[r²SCAN] WVC2 in No. 187: lowest optical-branch frequency at the BZ center (negative for an imaginary mode) = 190.0 cm⁻¹, ab-plane electron-phonon resistivity at 300 K = 52.52 uOhm cm, ρ_ph(300 K) along c = 160.8 uOhm cm, EPC constant λ = 1.084, electron mean free path λ (300 K) = 2.056 nm
[PET-OMAD-S (machine-learned potential)] ordered TlCl0.8I0.2 in No. 123: lowest optical-branch frequency at the BZ center (negative for an imaginary mode) = -36.71 cm⁻¹
[PBEsol] C in Fd-3m, +1.6% biaxial strain in the (001) plane: lowest optical-branch frequency at the BZ center (negative for an imaginary mode) = 1270 cm⁻¹, mean phonon thermal conductivity κ_ph at a temperature of 300 K = 2080 W/(m K), lattice thermal conductivity perpendicular to the c axis at 300 K = 2077 W/(m K), c-axis κ_lat at 300 K = 2085 W/(m K), orientation-averaged phonon thermal conductivity at 300 K for isotopically pure material = 2911 W/(m K); vs measured: C (diamond, Fd-3m): thermal conductivity = 2100 W/(m K) (298 K, CVD-grown); unstrained C (Fd-3m): thermal conductivity = 2200 W/(m K) (300 K); unstrained C (diamond, Fd-3m): thermal conductivity = 2000 W/(m K) (293 K)
[LDA] Li2SO3 in No. 9: lowest optical-branch frequency at the BZ center (negative for an imaginary mode) = 106.0 cm⁻¹, mean high-frequency relative permittivity = 2.933, n_∞ (orientational average) = 1.713
[PET-OMat-S (machine-learned potential)] BeHgS2 in No. 160: lowest optical-branch frequency at the BZ center (negative for an imaginary mode) = 61.47 cm⁻¹
[PBEsol] cubic Na3SbSe4, under biaxial strain of +1.5% in the (001) plane: lowest optical-branch frequency at the BZ center (negative for an imaginary mode) = 55.38 cm⁻¹
[r²SCAN] MoP in No. 187, under biaxial strain of +4.5% in the (10-10) plane: lowest optical-branch frequency at the BZ center (negative for an imaginary mode) = 341.1 cm⁻¹
[EAM (force field)] AlCoCu2 in P4mm (remark: doubtful: it relaxed to a cell whose proportions differ from the given one's by over 8%): lowest optical-branch frequency at the BZ center (negative for an imaginary mode) = 159.1 cm⁻¹
[PBEsol] α-quartz SiO2: lowest optical-branch frequency at the BZ center (negative for an imaginary mode) = 120.6 cm⁻¹, mean phonon thermal conductivity κ_ph at a temperature of 300 K = 5.539 W/(m K), lattice thermal conductivity perpendicular to the c axis at 300 K = 4.192 W/(m K), c-axis κ_lat at 300 K = 8.233 W/(m K), orientation-averaged phonon thermal conductivity at 300 K for isotopically pure material = 5.550 W/(m K); vs measured: thermal conductivity = 7.5 W/(m K) (quartz, 298 K, approximate), thermal conductivity = 6.21 W/(m K) (in the basal plane, 300 K, TPRC recommended value from measurements), thermal conductivity = 11.4 W/(m K) (quartz, single crystal, along c, 273 K)
[PBEsol] CsK2P in No. 225: lowest optical-branch frequency at the BZ center (negative for an imaginary mode) = 67.96 cm⁻¹, linear birefringence (e-ray index minus o-ray index) = 0.000
[PBEsol] cubic BAs in No. 216, uniaxially strained by -1.5% along [110]: lowest optical-branch frequency at the BZ center (negative for an imaginary mode) = 692.3 cm⁻¹, mean phonon thermal conductivity κ_ph at a temperature of 300 K = 1181 W/(m K), orientation-averaged phonon thermal conductivity at 300 K for isotopically pure material = 1348 W/(m K); vs measured: unstrained BAs (zincblende, F-43m): thermal conductivity = 1200 W/(m K) (single crystal, two-step CVT growth)
[PET-MAD-S 1.6 (machine-learned potential)] Mo4Ag in No. 69: lowest optical-branch frequency at the BZ center (negative for an imaginary mode) = 32.69 cm⁻¹
[PBEsol] WMoNSi in No. 25: lowest optical-branch frequency at the BZ center (negative for an imaginary mode) = 130.2 cm⁻¹
[PBEsol] Ga2AlPN2 in No. 119: lowest optical-branch frequency at the BZ center (negative for an imaginary mode) = 114.1 cm⁻¹
[PBEsol] calcite CaCO3 in R-3c, at 10 GPa: lowest optical-branch frequency at the BZ center (negative for an imaginary mode) = -57.57 cm⁻¹
[LDA] InBNP in No. 156: lowest optical-branch frequency at the BZ center (negative for an imaginary mode) = 131.0 cm⁻¹